Formula & Symmetry & Method & Result & measured \\
\hline
Zn$_{2}$Rh$_{4}$MnHf & P4/mmm, no. 123 & r²SCAN+SOC & magnetic anisotropy constant 0.80 MJ/m³; magnetic anisotropy energy 0.57 meV per magnetic atom & - \\
Zr2CrZn & P4/mmm & r²SCAN+SOC & magnetic anisotropy constant 0.69 MJ/m³; magnetic anisotropy energy 0.32 meV per magnetic atom; magnetic anisotropy field 6.3 T; magnetic hardness parameter 3.35; bound on the energy product 15 kJ/m³; spin magnetisation 0.28 T & - \\
Zr4FeZn & P4/mcc & r²SCAN+SOC & magnetic anisotropy constant -0.50 MJ/m³; magnetic anisotropy energy -0.37 meV per magnetic atom & - \\
Pd$_{9}$CrMg$_{2}$ & P4/mmm, no. 123 & r²SCAN+SOC & magnetic anisotropy constant -0.098 MJ/m³; magnetic anisotropy energy -0.11 meV per magnetic atom & - \\
D023 Pd$_{3}$Mn & I4/mmm, no. 139 & r²SCAN+SOC & magnetic anisotropy constant 0.43 MJ/m³; magnetic anisotropy energy 0.16 meV per magnetic atom & - \\
Cr$_{4}$AcSe$_{8}$ & R$\bar{3}$m, no. 166 & r²SCAN+SOC & magnetic anisotropy constant -1.94 MJ/m³; magnetic anisotropy energy -0.99 meV per magnetic atom; spin magnetisation 0.40 T & - \\
Ga$_{2}$Ni$_{15}$Y$_{2}$ & R$\bar{3}$m, no. 166 & r²SCAN+SOC & magnetic anisotropy constant 0.18 MJ/m³; magnetic anisotropy energy 0.018 meV per magnetic atom; magnetic anisotropy field 1.6 T; magnetic hardness parameter 1.61; bound on the energy product 18 kJ/m³; spin magnetisation 0.30 T & - \\
PtRuCrMo & Pmmm, no. 47 & r²SCAN+SOC & magnetic anisotropy constant 5.56 MJ/m³; magnetic anisotropy energy 2.0 meV per magnetic atom; magnetic anisotropy field 42 T; magnetic hardness parameter 7.96; bound on the energy product 22 kJ/m³; spin magnetisation 0.33 T & - \\
MgFeSn4 & I4/mcm & r²SCAN+SOC & magnetic anisotropy constant 0.69 MJ/m³; magnetic anisotropy energy 0.57 meV per magnetic atom & - \\
silver chromium diselenide & P$\bar{3}$m1, no. 164 & r²SCAN+SOC & magnetic anisotropy constant -0.055 MJ/m³; magnetic anisotropy energy -0.027 meV per magnetic atom; spin magnetisation 0.44 T & AgCrSe2 (hexagonal delafossite-type, polar R3m): saturation moment per atom = 0.7 μB (single crystal, in a saturating field, pulsed-field magnetization) \\
FeMnSi & P$\bar{6}$2m, no. 189 & r²SCAN+SOC & magnetic anisotropy constant 2.61 MJ/m³; magnetic anisotropy energy 0.29 meV per magnetic atom; magnetic anisotropy field 4.1 T; magnetic hardness parameter 1.14; bound on the energy product 502 kJ/m³; spin magnetisation 1.59 T & - \\
Pd$_{9}$CrSb$_{2}$ & P4/mmm, no. 123 & r²SCAN+SOC & magnetic anisotropy constant 0.18 MJ/m³; magnetic anisotropy energy 0.21 meV per magnetic atom & - \\
SnPd$_{6}$V & P4/mmm, no. 123 & r²SCAN+SOC & magnetic anisotropy constant -0.18 MJ/m³; magnetic anisotropy energy -0.14 meV per magnetic atom & - \\
Ir$_{6}$Co$_{5}$Cr & Immm, no. 71 & r²SCAN+SOC & magnetic anisotropy constant 11.4 MJ/m³; magnetic anisotropy energy 1.8 meV per magnetic atom; magnetic anisotropy field 35 T; magnetic hardness parameter 4.67; bound on the energy product 131 kJ/m³; spin magnetisation 0.81 T & - \\
Pt$_{9}$PdMn$_{2}$ & P4/mmm, no. 123 & r²SCAN+SOC & magnetic anisotropy constant -1.96 MJ/m³; magnetic anisotropy energy -1.1 meV per magnetic atom & - \\
Nb2Co7 & Fmmm & r²SCAN+SOC & magnetic anisotropy constant 0.60 MJ/m³; magnetic anisotropy energy 0.059 meV per magnetic atom; magnetic anisotropy field 1.5 T; magnetic hardness parameter 0.84; bound on the energy product 214 kJ/m³; spin magnetisation 1.04 T & - \\
InMnBiO$_{6}$ & P$\bar{3}$1c, no. 163 & r²SCAN+SOC & magnetic anisotropy constant 0.20 MJ/m³; magnetic anisotropy energy 0.13 meV per magnetic atom & - \\
Sr2AlRuO6 & Fm-3m & r²SCAN+SOC & magnetic anisotropy constant 0.39 MJ/m³; magnetic anisotropy energy 0.28 meV per magnetic atom & - \\
AuFeZr$_{2}$ & P4/mmm, no. 123 & r²SCAN+SOC & magnetic anisotropy constant -0.90 MJ/m³; magnetic anisotropy energy -0.41 meV per magnetic atom & - \\
CrPd6Sb & P4/mmm & r²SCAN+SOC & magnetic anisotropy constant 0.13 MJ/m³ & - \\
C$_{18}$H$_{20}$MnN$_{4}$O$_{6}$S$_{2}$ & P$\bar{1}$, no. 2 & r²SCAN+SOC & magnetic anisotropy constant 0.0072 MJ/m³; magnetic anisotropy energy 0.023 meV per magnetic atom; spin magnetisation 0.12 T & - \\
Ba5Ru2O10 & P63/mmc & r²SCAN+SOC & magnetic anisotropy constant -0.21 MJ/m³ & - \\
SnZn$_{2}$Rh$_{4}$V & P4/mmm, no. 123 & r²SCAN+SOC & magnetic anisotropy constant -0.45 MJ/m³; magnetic anisotropy energy -0.32 meV per magnetic atom & - \\
GaCu$_{2}$Ni$_{9}$ & P4/mmm, no. 123 & r²SCAN+SOC & magnetic anisotropy constant 0.19 MJ/m³; magnetic anisotropy energy 0.018 meV per magnetic atom; magnetic anisotropy field 1.2 T; magnetic hardness parameter 1.25; bound on the energy product 31 kJ/m³; spin magnetisation 0.40 T & - \\